When gallium arsenide (at 4 GPa) is calculated with bond-order (force field), the mean atomic volume is 22 Å³ per atom. Experiment gives GaAs (F-43m) at ambient pressure a volume of 22.59 Å³/atom (diffraction). When In6P2As2BiSb [C2, #5] is calculated with DFT-PBEsol, the mean atomic volume is 30 Å³ per atom.